Simulation summary

Compound, Symmetry, Case, expt., Method, Result
UPd2Si2, I4/mmm, -, volume = 17.67 Å³/atom (diffraction), DFT (PBE), volume 17.0 Å³ per atom
NbAl, "I4_1/amd, no. 141", -, -, DFT (PBEsol), resistivity at 300 K 24.0 μΩ cm
In2AlAs3, "I-4m2, no. 119", "(100) surface, 4.3 Å film", -, RPBE+D3, surface electron affinity 3.55 eV
Mn2CuBi2, P-6m2, -, -, DFT (r2SCAN), largest atomic moment 4.14 μB; magnetisation 0.88 T; size of the spin polarisation at Fermi level 5 %; lead of parallel spins over the best other order 99 meV per magnetic atom